Computed values

ZrCo3B in Pm-3m
functional: DFT-r2SCAN
EFG V$_{zz}$ (Zr): 2.13 ×10²¹ V/m²
asymmetry parameter of the electric field gradient at Zr: 0.00
unsigned quadrupole coupling constant (QCC) of Zr: 9.05 MHz
maximum zirconium nuclear quadrupole resonance (NQR) frequency: 2.71 MHz
EFG V$_{zz}$ (Co): -1.75 ×10²¹ V/m²
asymmetry parameter of the electric field gradient at Co: 0.68

tetragonal CdCuAgSiSe$_{4}$ in I$\bar{4}$
functional: AMSET without the carriers' screening of phonons (r²SCAN's bands fitted to HSE06's, with spin-orbit coupling)
relative contribution of polar optical phonons to hole scattering in the pure crystal at 300 K: 97 %
AMSET p-type PF_best/PF_worst at 300 K and the optimal doping for the best axis: 1.3
peak thermoelectric power factor (PF) for holes along the most favorable axis calculated with AMSET at 300 K: 9.3 μW/(cm K²)
AMSET electrical conductivity at 300 K for a hole concentration of 10¹⁹ cm⁻³: 43 S/cm
μ$_{h}$ (p = 10¹⁹ cm⁻³, 300 K, AMSET): 27 cm²/Vs

rhombohedral Ni$_{6}$CuS$_{8}$ in R$\bar{3}$
functional: DFT-r2SCAN
Cu 3d electron count per atom (filled states): 9.7
DOS-weighted average of E − E$_{F}$ over occupied Cu 3d states: -2.28 eV
Ni 3d electron count per atom (filled states): 8.6
DOS-weighted average of E − E$_{F}$ over occupied Ni 3d states: -2.62 eV
S 3p electron count per atom (filled states): 4.6
DOS-weighted average of E − E$_{F}$ over occupied S 3p states: -4.38 eV

tetragonal SnGa$_{3}$Au$_{4}$Ba$_{2}$ in P$\bar{4}$m2
functional: DFT-r2SCAN
5d-projected local density of states at the Fermi level per eV per barium atom: 0.70
5d-projected local density of states at the Fermi level per eV per gold atom: 0.12
4s-projected local density of states at the Fermi level per eV per gallium atom: 0.081
4p-projected local density of states at the Fermi level per eV per gallium atom: 0.82
5s-projected local density of states at the Fermi level per eV per tin atom: 0.056
5p-projected local density of states at the Fermi level per eV per tin atom: 0.48

cubic strontium chloride
functional: r²SCAN+D4
volume per atom: 28.2 Å³/atom
experimental value: volume 28.30 Å³/atom (diffraction)

tetragonal Ag$_{4}$NaF$_{5}$ in I4/m
functional: DFT-r2SCAN
B$_{0}$: 66 GPa

orthorhombic IrMn$_{5}$ in Amm2
functional: DFT-r2SCAN
worst-axis resistivity scaling figure of merit ρ$_{0}$ × λ: 28.4 ×10⁻¹⁶ Ω m²

monoclinic SnPt$_{6}$Ba$_{2}$P in C2/m
functional: DFT-r2SCAN
B$_{0}$: 109 GPa

tetragonal AlInSb$_{2}$ in P$\bar{4}$m2, at 300 K
functional: r²SCAN+rVV10
median mean free path Λ of thermal energy carriers: 240 nm
median v$_{g}$ (heat carriers): 2.0 km s⁻¹
median relaxation time of heat-carrying phonons: 110 ps

BaSm2PdO5 in P4/mbm, at 300 K
functional: DFT-r2SCAN
κ$_{L}$ along a in a single 100 nm grain: 2.5 W/mK
lattice thermal conductivity along the b axis within a single 100 nm grain: 2.5 W/mK
lattice thermal conductivity along the c axis within a single 100 nm grain: 2.9 W/mK

SiGe with an a-Mg$_{0.7}$Hf$_{0.3}$O$_{1.3}$ overlayer
functional: r²SCAN with hybrid band edges
remark: a learned potential made the glass; this method failed its lab check
conduction-edge offset (insulator relative to the semiconductor): 1.833 eV
valence-edge offset (hole barrier): 3.284 eV

orthorhombic perovskite TmLaO$_{3}$, Ce dopant on a La site
functional: DFT-HSE06
remark: 4f levels left out
(+/0) CTL above the VBM: 2.41 eV
(+/0) CTL below the CBM: 4.04 eV
(0/−) CTL above the VBM: 6.29 eV
(0/−) CTL below the CBM: 0.16 eV

cubic AlLiSi in F$\bar{4}$3m
functional: DFT-r2SCAN
B$_{0}$: 67 GPa

monoclinic PuK$_{2}$RbF$_{6}$ in P2$_{1}$/c
functional: r²SCAN+U
E_above_hull: 44 meV/atom
ρ: 4.22 g/cm^3

trigonal Zn$_{2}$Pt$_{2}$LaEu in P$\bar{3}$m1
functional: DFT-PBEsol
total magnetic moment per atom: 1.16 Bohr magnetons per atom

triclinic Bi$_{2}$SrB$_{4}$O$_{10}$(010) surface in P$\bar{1}$, outermost layer a half layer of O, subsurface B, from the bulk band edges
functional: DFT-r2SCAN
valence band maximum below the vacuum level: 6.18 eV